## half-Heusler RhScTe
r²SCAN's bands fitted to HSE06's (with spin-orbit coupling) results
electronic band gap used (HSE06 hybrid functional, spin-orbit effects included): 0.91 eV

## GaScNa₂Cs₄F₁₂ [R3̄m, rhombohedral]
r2SCAN results
average electron effective mass: 3.00 m₀

## Nb₄NiSe₈ [P6₃/mmc, hexagonal]
r2SCAN results
magnetic moment on the nickel atom: 1.18 Bohr magnetons

## C₂₀H₂₄Mo₂N₂O₈ [P1̄, triclinic]
r²SCAN+rVV10 results
convex hull distance ΔE_hull: 174 meV atom⁻¹
cohesive energy E_c: 4.95 eV/atom
ρ: 1.90 g/cm^3

## Zn₄La₃Ca [P4/mmm, tetragonal]
r2SCAN results
unscreened free-carrier plasma energy ħω_p: 3.42 eV
smallest principal Drude plasma energy ħω_p: 3.28 eV
lowest-energy plasmon: 11.62 eV
plasmonic figure of merit −ε′/ε″ at 633 nm: 0.27
absorptance averaged over the solar spectrum in the opaque limit: 37 %
visible light transmission (VLT) through a 10 nm film: 22 %

## δ-tungsten mononitride, -1% biaxial strain in the (10-10) plane
SevenNet-0 (machine-learned potential) results
remark: without LO-TO splitting
maximum zone-center phonon frequency (no LO-TO splitting): 335 cm^-1

## Pd₉Fe₂Cr [P4/mmm, tetragonal]
r2SCAN results
Cr-site V_zz: -1.24 ×10²¹ V/m²
Cr-site field-gradient asymmetry parameter: 0.00
Cr quadrupolar coupling constant C_Q (absolute value): 4.50 MHz
highest NQR transition frequency for Cr: 2.25 MHz
Fe-site V_zz: -1.18 ×10²¹ V/m²
Fe-site field-gradient asymmetry parameter: 0.00

## chromium diselenide [R3m, rhombohedral]
r²SCAN+rVV10 results
formation energy per atom: -0.54 eV/atom

## AuPdSrSi₂ [I4̄m2, tetragonal], -2.4% uniaxial strain along [110]
MACE-MPA-0 (machine-learned potential) results
volume: 19.3 Å³/atom

## Mo₄Nb₂Si₅ [Ibam, orthorhombic]
r2SCAN results
Nb-4d N(E_F) per eV per Nb atom: 1.00
Mo-4d N(E_F) per eV per Mo atom: 0.93
Si-3p N(E_F) per eV per Si atom: 0.087

## C16H18Br2Sn [P21]
r²SCAN+rVV10 results
formation energy per atom: -0.09 eV/atom

## cristobalite-type boron arsenate, -2.4% biaxial strain in the (110) plane
r2SCAN results
volume: 11.1 Å³/atom
experimental value: unstrained BAsO4 (I-4): volume 11.26 Å³/atom (diffraction)

## SnGa₂GeSb₂Te₈ [Pm, monoclinic]
vdW-DF2 results
N(E) within ~0.4 eV of E_F: 0.309 states/eV per atom

## Au₂InSb [Pm, monoclinic], +1.5% uniaxial strain along [010], other dimensions held
PBEsol results
min. optical phonon freq. at Γ (imag. as negative): 39.31 cm^-1

## ZnBa₂B₆O₁₂(001) [P1̄, triclinic], Zn termination above O, from the bulk band edges
HSE06 results
surface electron affinity: 0.79 eV

## Zn₃Ir₂Y [P6/mmm, hexagonal]
r2SCAN results
shear modulus: 47.7 GPa
E-modulus: 129 GPa
lateral contraction ratio ν: 0.35
ρ: 11 g/cm^3
incompressibility K: 149 GPa
A^U: 1.5